We ran r²SCAN+rVV10 on Cr5B3(101) [I4/mcm] on a NiAl(110) [Pm-3m] substrate and found that its work of separation per unit area is 4.11 J/m2, its closest atomic contact across the interface is 1.99 Å and its contact potential across the interface is -0.0925 eV.
When TlTb5Te4 in I4/m, #87 is calculated with r2SCAN, the E_f is -1.4 eV/atom.
When ZrSi2 on SiGe(001) is calculated with r2SCAN, the interface energy E_int is 0.85 J/m2.
We ran r²SCAN with HSE06 band edges on an O substitutional on As in CaZn2As2 in P-3m1, #164 and found that its E(−/+) - E_VBM is 0.56 eV and its E_CBM - E(−/+) is 0.72 eV.
When CsTcH2Br8 in P-1 is calculated with r²SCAN+rVV10, the shortest H–Br bond length is 1.49 Å, the shortest Tc–Br bond length is 2.49 Å and the shortest Cs–Br bond length is 3.61 Å.
We ran r2SCAN on Ca2Ni2Zn15 in R-3m, #166 and found that its interband contribution to ε_2 at 0.5 eV is 166, its interband contribution to ε_2 at 0.75 eV is 83, its interband contribution to ε_2 at 1 eV is 54, its interband contribution to ε_2 at 1.25 eV is 36, its interband contribution to ε_2 at 1.5 eV is 26 and its interband contribution to ε_2 at 2 eV is 21.
We ran r²SCAN+rVV10 on Ba2HgS3 in Pnma, #62 and found that its Pugh's ratio B/G is 1.84, its longitudinal sound velocity is 3.78 km s⁻¹, its speed of sound (transverse waves) is 2.12 km s⁻¹, its Debye velocity is 2.36 km s⁻¹, its Debye temperature is 232 K and its minimum phonon thermal conductivity is 0.49 W/(m K).
We ran r2SCAN on WCo10B3 in Fm-3m, #225 and found that its μ_0M is 0.91 T and its spin polarization ratio at the Fermi level is -48 %.
When UPd2Si2 in I4/mmm, #139 (under biaxial strain of +3.6% in the (001) plane) is calculated with r2SCAN (remark: doubtful: the cells may be in different spin or electronic states, so their differences needn't come from the stated change), the volume is 18 A^3/atom. As measured, unstrained UPd2Si2 (I4/mmm) has a volume of 17.67 Å³/atom (diffraction).
When Mn3Fe in Pmmm, #47 is calculated with r2SCAN, the lightness (L*) is 78, the CIE 1976 a* coordinate is 1, the CIELAB b* (+ yellow, − blue) is 1 and the CIELAB chroma is 2.
We ran evGW0@PBEsol on α-Bi2O3 in P21/c (+1.6% biaxial strain in the (001) plane) and found that its calculated E_g (direct) is 3.588 eV. Experimentally, unstrained Bi2O3 (β, tetragonal, P-421c) has a band gap of 2.58 eV.
When Ba5Sm8Mn4O21 in I4/m, #87 is calculated with r²SCAN+U, the average volume of barium atoms by Bader partitioning is 24.1 Å³, the average volume of samarium atoms by Bader partitioning is 15.0 Å³, the average volume of manganese atoms by Bader partitioning is 10.4 Å³ and the average volume of oxygen atoms by Bader partitioning is 14.3 Å³.
When Sc2SnO in R-3m, #166 is calculated with HSE06 (remark: doubtful: it includes the strain energy of another functional's geometry), the E_f is -1.7 eV/atom.
We ran r²SCAN+rVV10 on LiHgCl3 in Cmc21, #36 and found that its electron m* (∥ c) is 0.43 m_0, its electron effective mass along [100] is 0.50 m_0 and its electron effective mass along b is 0.70 m_0.
When Y3Ag3TeS8 in R-3m is calculated with r2SCAN, the effective mass of electrons is 0.46 m_0.
When SrAg2S2 in I41/amd, #141 is calculated with LAK (remark: doubtful: it includes the strain energy of another functional's geometry), the E_f is -1.1 eV/atom.
We ran r2SCAN on BaRh2Cu3 in Cmcm, #63 and found that its average volume of barium atoms by Bader partitioning is 25.8 Å³, its average volume of rhodium atoms by Bader partitioning is 19.3 Å³ and its average volume of copper atoms by Bader partitioning is 15.0 Å³.
When Sc4C2SbHF in R3m, #160 is calculated with r2SCAN, the crystal density is 4.43 g/cm^3, the atomization energy per atom is 5.44 eV/atom and the DOS at the Fermi level is 0.195 per eV per atom.
We ran r2SCAN on CaLaCu4Si2 in P-6m2, #187 (remark: metallic, and in good metals electrons carry most of the heat) and found that its Pugh's ratio B/G is 1.92, its longitudinal sound velocity is 4.90 km s⁻¹, its speed of sound (transverse waves) is 2.72 km s⁻¹, its Debye velocity is 3.03 km s⁻¹, its Debye temperature is 342 K and its minimum phonon thermal conductivity is 0.83 W/(m K).
We ran HSE06 + SOC on n-type carriers in YCuHfS4 in Imma, #74 and found that its maximum PF/τ at 300 K is 2.5 ×10¹⁰ W/(m K² s), its maximum PF/τ at 600 K is 9.9 ×10¹⁰ W/(m K² s) and its maximum PF/τ at 900 K is 22 ×10¹⁰ W/(m K² s).
When InAl3Sb3As in R3m is calculated with PET-OMat-S (machine-learned potential), the volume is 30 A^3/atom.
When Be3N4Te in I-42m, #121 is calculated with r2SCAN, the net spin moment is 0.0 μB/atom.
When a Mg substitutional on Al in La3AlO6 in Cmc21, #36 is calculated with r²SCAN with HSE06 band edges, the E(0/+) - E_VBM is 0.05 eV, the donor ionization energy (0/+) is 5.75 eV, the acceptor ionization energy (−/0) is 0.97 eV and the E_CBM - E(−/0) is 4.83 eV.
When tetragonal scheelite BVO in I41/a, #88 is calculated with HSE06, the calculated direct gap E_g^dir is 3.49 eV, the crystal density is 7.08 g/cm^3 and the energy relative to competing phases is 25 meV/atom. Measurements on BiVO4 (pucherite, Pbcn) find a density of 6.63 g/cm³ (calculated from unit cell, X-ray).